Hf2C in P-3m1, fixed Ta2C cell by vdW-DF3-opt2 → electronic DOS in a window of about ±0.2 eV centered on the Fermi energy 0.565 states/eV per atom, average vF 3.526 10⁵ m/s
In4NP2Sb in P-4m2 by PBEsol → electronic DOS in a window of about ±0.2 eV centered on the Fermi energy 0.124 states/eV per atom, G_Hill 25.56 GPa, modulus of elasticity (Hill average) 68.20 GPa, c11 108.5 GPa, c12 47.63 GPa, c13 56.67 GPa
NbHf3CN2 in I4mm, (100) facet, 6.7 Å thin film by r²SCAN → electronic DOS in a window of about ±0.2 eV centered on the Fermi energy 0.417 states/eV per atom
Ti2U in Fd-3m by r²SCAN → electronic DOS in a window of about ±0.2 eV centered on the Fermi energy 1.875 states/eV per atom, G_Hill 31.29 GPa, modulus of elasticity (Hill average) 85.23 GPa, Voigt-Reuss-Hill Poisson ratio ν_VRH 0.362, longitudinal sound velocity vl (polycrystalline) 3.801 km s⁻¹, polycrystalline transverse sound velocity 1.768 km s⁻¹
CaMn2P2 in P-3m1, +0.75% uniaxial strain along [0001] by PBEsol → electronic DOS in a window of about ±0.2 eV centered on the Fermi energy 0.661 states/eV per atom, DOS spin polarization near EF 14.63 %, largest atomic spin magnetic moment 1.668 μB, strain energy 0.432 meV/atom, longitudinal stress in uniaxial tension (+) or compression (−) 1.204 GPa [observed: CaMn2P2 (P-3m1): ordered moment = 4.2 μB (for Mn, give or take 0.5, at a low temperature, by neutron diffraction, on a single crystal)]
LaMg2As2 in P-3m1 by OFR2 → electronic DOS in a window of about ±0.2 eV centered on the Fermi energy 0.369 states/eV per atom
L10 PdFe in P4/mmm by PBEsol → electronic DOS in a window of about ±0.2 eV centered on the Fermi energy 0.635 states/eV per atom, average vF 4.695 10⁵ m/s, DOS spin polarization near EF -57.67 %, largest atomic spin magnetic moment 2.869 μB [observed: ordered moment = 3.01 μB (for Fe, extrapolated from room temperature to 0 K, by neutron diffraction)]
Cu5Ni in P2/m by r²SCAN → electronic DOS in a window of about ±0.2 eV centered on the Fermi energy 0.394 states/eV per atom
V2WHfSi4 in Pmm2 by LDA → electronic DOS in a window of about ±0.2 eV centered on the Fermi energy 0.670 states/eV per atom
AgZr2Hf in P4/mmm by PBEsol → electronic DOS in a window of about ±0.2 eV centered on the Fermi energy 0.781 states/eV per atom, average vF 2.848 10⁵ m/s, G_Hill 49.26 GPa, modulus of elasticity (Hill average) 128.9 GPa, c11 181.4 GPa, c12 56.32 GPa
Mo3Nb2Ta in P4/mmm by WC → electronic DOS in a window of about ±0.2 eV centered on the Fermi energy 0.608 states/eV per atom
Ag2In2GaSn3 in C222, +2% biaxial strain in the (100) plane, other dimensions held by v2-sregTM (remark: doubtful) → electronic DOS in a window of about ±0.2 eV centered on the Fermi energy 0.352 states/eV per atom
MoSi3C4 in P3m1 by optB88-vdW → electronic DOS in a window of about ±0.2 eV centered on the Fermi energy 0.172 states/eV per atom
BaSr2FeO5, (010) film, about 12 Å thick (on the ordered crystal's own axes), with S for the outermost O by vdW-DF-cx (remark: doubtful) → electronic DOS in a window of about ±0.2 eV centered on the Fermi energy 0.302 states/eV per atom, DOS spin polarization near EF -54.30 %
IrLiF6 in R-3 by r²SCAN → electronic DOS in a window of about ±0.2 eV centered on the Fermi energy 0.642 states/eV per atom, DOS spin polarization near EF -100 %, largest atomic spin magnetic moment 1.039 μB
FePbGe in Ima2 by PBEsol → electronic DOS in a window of about ±0.2 eV centered on the Fermi energy 0.648 states/eV per atom, DOS spin polarization near EF -23.40 %, largest atomic spin magnetic moment 1.814 μB